DFT results

## TaVMo₂ (space group #12)
PBEsol+DMFT results
maximum dynamically screened moment of a d shell in the paramagnetic state: 0.247 μ_B
largest instantaneous d-shell magnetic moment: 1.871 μ_B
mass enhancement factor: 1.167

## zinc-blende CdS, ε_biax = +0.5% in the (110) plane
PET-OMat-S (machine-learned potential) results
volume per atom: 26.3 A^3/atom
experimental value: unstrained CdS (F-43m): volume = 24.81 Å³/atom (diffraction)

## Fe₂Ni₃Rh₄ (space group #12)
r2SCAN results
bulk resistivity times mean free path along the axis where the product is largest: 14.5 ×10⁻¹⁶ Ω m²
degree of transport spin polarisation: 32 %

## Ba₂Sr₂P₂O (space group #139), ε_biax = +2% in the (001) plane
r2SCAN results
lowest zone-center optical phonon frequency (negative if imaginary): 44.73 1/cm

## ZrMn₅Al₇ (space group #8)
r2SCAN results
largest local spin moment inside an integration sphere: 3.03 μ_B

## CrCo₆Al₅ (space group #65)
r2SCAN results
distance between the nearest cobalt and aluminum atoms: 2.44 Å
distance between the nearest chromium and cobalt atoms: 2.46 Å

## TiRhCoZn (space group #216), 20 GPa
r2SCAN results
volume per atom: 11.9 A^3/atom

## Gd2CdSe4 (space group Fd-3m)
r²SCAN+rVV10 results
largest local spin moment inside an integration sphere: 6.98 μ_B
avg. spin splitting (VBM − 1 eV to VBM): 0.022 eV
splitting between spin-up and spin-down bands averaged over the bottom 1 eV of empty states: 0.035 eV
energy by which the best altermagnetic configuration is favored over the best non-altermagnetic one: -0.1 meV per magnetic atom

## Hf₃MnAl₃Ge₂ (space group #189)
r2SCAN results
mean Bader effective charge QB of Hf: 1.36 e
mean Bader effective charge QB of Mn: -3.40 e
mean Bader effective charge QB of Al: 1.34 e
mean Bader effective charge QB of Ge: -2.34 e

## RhPd₂Pt (space group #194)
r2SCAN results
CIELAB lightness: 89
color coordinate a*: 1
color parameter b*: 3
C*: 3

## Fe₃Co (space group #71), (011) surface, outermost layer half a layer of Fe, subsurface Fe and Co
r2SCAN results
mean tensile surface stress (τ11 + τ22)/2: 2.1 N/m

## CuVS₂ (space group #160)
r²SCAN shifted to the HSE06 gap results
static refractive index n(0): 3.73
high-frequency dielectric constant ε∞: 13.9
589 nm refractive index: 3.58
birefringence Δn at long wavelengths: 0.485
birefringence at 589 nm: 0.763
absorption threshold for vertical transitions at α = 1 μm⁻¹: 1.44 eV

## ZnO (space group #160), ε_biax = -2% in the (10-10) plane
r2SCAN results
electron effective mass m*: 0.19 mₑ
experimental value: unstrained ZnO (wurtzite, P63mc): electron mass = 0.27 m_e

## C₆H₄Cl₂N₂NiO (space group #13), temperature: 300 K
r²SCAN+rVV10 results
3rd-order/2nd-order force ratio in percent for thermal displacements with classical statistics: 11

## LaAgAsO (space group P4/nmm)
r2SCAN results
hyperbolic bandwidth: 0.39 eV
absorptive part ε2 of the interband dielectric function averaged from 800 to 2500 nm: 10

## Ti₃Mo₃C₄N₂ (space group #99)
PET-OMAD-S (machine-learned potential) results
lowest zone-center optical phonon frequency (negative if imaginary): 90.02 1/cm

## Ba₃Pd₈Bi (space group #160)
r2SCAN results
reflectance at 450 nm: 47 %
reflectance at 550 nm: 47 %
reflectance at 633 nm: 48 %
reflectance at 650 nm: 48 %

## beta-CrPO₄ (space group #63), (112) surface, outermost layer O, subsurface O
r²SCAN+U results
energy of occupied surface states above the valence band maximum: 0.20 eV
unoccupied surface-state position below the conduction band edge: 0.65 eV
mean tensile surface stress (τ11 + τ22)/2: 2.6 N/m

## Mg₆GeO₈ (space group #225), germanium on the magnesium site (GeMg)
DD-RSH-CAM results
remark: further charges may be stable
transition level (2+/0) above Ev: 5.65 eV
transition level (2+/0) below Ec: 2.63 eV

## Zr₃IrAu₂Al₃ (space group #189)
r2SCAN results
number of electrons in occupied 3p states per Al atom: 2.5
DOS-weighted average of E − EF over occupied Al 3p states: -3.21 eV

## film of Fm-3m HfO₂(111) on P6₃mc CdBr₂(0001) [4H polytype]
r²SCAN+rVV10 results
ideal work of separation: 0.244 J/m²
minimum distance across the interface d_min: 3.14 Å
interfacial dipole energy: 0.144 eV

## In₃BN₂P₂ (space group #156), ε_biax = -1.2% in the (0001) plane
HSE06 results
density of states within about 0.2 eV of the Fermi energy: 0.054 states/eV per atom

## Ir2B3 (space group C2/m)
r2SCAN results
bulk resistivity times mean free path along the axis where the product is largest: 21.7 ×10⁻¹⁶ Ω m²

## Ba₂CaPt₄In₃ (space group #115)
r2SCAN results
Fermi-level density of states: 0.55 per eV per atom